DFT results

Calculations on Pu₄Ba₃O₁₂ (Im-3, #204) with r²SCAN yield a mean atomic volume of 17.1 Å³/atom.
Calculations on C at the N position (CN) in wurtzite-derived Mg₂SbN₃ (4a (0, 0.35, 0.88)) with r2SCAN with HSE06 band edges (remark: further charges may be stable) yield a ZPL position for hole capture by a center of charge -1 of 1.45 eV, a structural relaxation energy after a defect of charge -1 captures a hole of 0.46 eV, a mean phonon energy of the q → q + 1 hole-capture transition with q = -1 of 53 meV, a Huang–Rhys factor (lower bound) for hole capture in the -1 charge state of 8.6, a classical barrier for nonradiative hole capture in charge state -1 of 0.53 eV and a luminescence band maximum for radiative capture of a hole by the defect with charge -1 of 0.99 eV.
Calculations on Cd2Zn2SeTe3 (P3m1) with PET-OMat-S (machine-learned potential) yield a G_Hill of 16.48 GPa, an isotropic Young's modulus in the Voigt–Reuss–Hill (VRH) scheme of 43.32 GPa, a c11 of 58.67 GPa, a c12 of 30.38 GPa, a c13 of 23.59 GPa and a c33 of 78.17 GPa.
With HSE, we obtain for beta-lead(II) tellurite a calculated VBM–CBM gap of 3.74 eV.
Calculations on the (010) surface of Sc2SeS2 (Immm) (ending in Sc2SeS2 over Sc2SeS2, from the bulk band edges) with HSE yield an E_vac − E_VBM of 6.22 eV.
Calculations on V4AlC3 MAX phase (P63/mmc) with r²SCAN yield a SC transition temperature (mu star = 0.10) of 0.00 K and a SC transition temperature (mu star = 0.16) of 0.00 K.
With r2SCAN+rVV10 shifted to the HSE06 gap, we obtain for BaBiCuSe3 (P21/m) a long-wavelength refractive index of 2.92, an optical dielectric constant of 8.50, an index of refraction at 589 nm of 3.32, a static electronic birefringence of 0.130, a birefringence value (Δn) at λ = 589 nm of 0.313 and a photon energy at which the direct absorption coefficient reaches 1 μm⁻¹ of 2.15 eV.
Calculations on CoAgF₃ (R-3c, #167) with r2SCAN+U yield an average phonon frequency of the Ag atoms of 78 cm^-1, an average phonon frequency of the Co atoms of 219 cm^-1 and an average phonon frequency of the F atoms of 253 cm^-1.
With r²SCAN, we obtain for ordered Ba₀.₅Ca₀.₅ (Cmmm, #65) (remark: doubtful) a directionally averaged resistivity–mean free path product of 28.01 10⁻¹⁶ Ω m².
Calculations on NbNi3Au2 (Cmmm) with r²SCAN yield a bare intraband plasma frequency ħω_p of 3.25 eV, a lowest principal unscreened plasma frequency of 2.58 eV, a fraction of incident sunlight absorbed by an opaque specimen of 36 %, a light transmittance τv of a 10 nm layer of 11 %, a width of the hyperbolic frequency range of 0.00 eV and an absorptive part ε2 of the interband dielectric function averaged from 800 to 2500 nm of 47.
Calculations on amorphous Fe₃₀Co₂₇Cr₂₇Nb₁₆ with r²SCAN (remark: a learned potential made the glass) yield a volumetric mass density of 7.855 g/cm³, an average coordination number of 12.595, a bond length (mean) of 2.659 Å and a formation energy E_f of 0.238 eV per atom.
With r²SCAN, we obtain for Sn₃Pd₄Mg₂ (C2/m, #12) a calculated VBM–CBM gap of 0.00 eV.
With HSE, we obtain for ordered ZrI₂.₅Cl₀.₅ (Amm2, #38) a calculated direct gap Eg^dir of 0.98 eV, a calculated electronic band gap Eg with SOC included of 0.71 eV and a calculated min. direct gap (incl. SOC) of 0.97 eV.
With r²SCAN, we obtain for PuThO₄ (R-3m, #166) an E above hull of 16 meV atom⁻¹, a cohesion energy of 7.29 eV per atom, a ρ_calc of 10.74 g/cm³ and a SOC-corrected formation energy of -3.884 eV per atom.
With r²SCAN, we obtain for Al₄Rh₂LaSr (Amm2, #38) an absorptive part of the interband relative permittivity at 0.5 eV of 86, an absorptive part of the interband relative permittivity at 0.75 eV of 45, an absorptive part of the interband relative permittivity at 1 eV of 32, an absorptive part of the interband relative permittivity at 1.25 eV of 23, an absorptive part of the interband relative permittivity at 1.5 eV of 17 and an absorptive part of the interband relative permittivity at 2 eV of 11.
With r2SCAN+rVV10, we obtain for GdThTe4 (Imm2) a mean atomic volume of 31.6 Å³/atom.
With r²SCAN, we obtain for Zr12ZnIn3 (P4/mmm) an electric field gradient Vzz at Zn of -0.28 ×10²¹ V/m², an asymmetry parameter of the electric field gradient at Zn of 0.00, a Zn quadrupolar coupling magnitude of 0.812 MHz and a highest NQR transition frequency for Zn of 0.244 MHz.
With r²SCAN, we obtain for ordered Rb₀.₈₇₅Na₀.₁₂₅Si (Pa-3, #205) a K0 of 16 GPa.
With r²SCAN, we obtain for ScRbHBP₂O₉ (P-1, #2) a Pugh ratio (K/G) of 1.69, a P-wave velocity VP of 5.86 km/s, a transverse sound velocity of 3.37 km/s, a mean sound speed of 3.74 km/s, a Debye characteristic temperature of 482 K and a minimum lattice thermal conductivity κ_min of 1.3 W/m-K.
Calculations on the Pm-3m SrHg (110)/Fm-3m CaF₂ (110) interface with r2SCAN+rVV10 yield a closest atomic contact across the interface of 2.58 Å and an interface dipole (ID) of 1.74 eV.
Experimentally, WSe2 (P63/mmc) has a refractive index of 4.5. Experimentally, WSe2 (layered, uniaxial, P63/mmc) has a size of the birefringence of 1.34 (at 1550 nm, optically negative, spectroscopic ellipsometry). Calculations on tungsten(IV) selenide (P6₃mc, #186) with HSE yield an optical dielectric constant of 11.2, an optical index n of 3.35, an optical anisotropy Δn of 1.305, a sub-bandgap reflectance of 0.292 and a high-frequency polarizability α∞ of 11.6 Å³ per formula unit.
Calculations on Pb₄MgSSe₄ (I4/m, #87) (under biaxial strain of -1% in the (001) plane) with SG4 yield a mean atomic volume of 25.8 Å³/atom.
When Sn2CsBr5 (I4/mcm) is measured, the volume is 34.36 Å³/atom (diffraction). Calculations on Sn₂CsBr₅ (I4/mcm, #140) with r2SCAN+rVV10 yield a mean atomic volume of 33.7 Å³/atom.
Measurements on ZrP (Fm-3m) find a volume of 18.30 Å³/atom (diffraction). With LDA, we obtain for rock-salt zirconium monophosphide a mean atomic volume of 17.7 Å³/atom.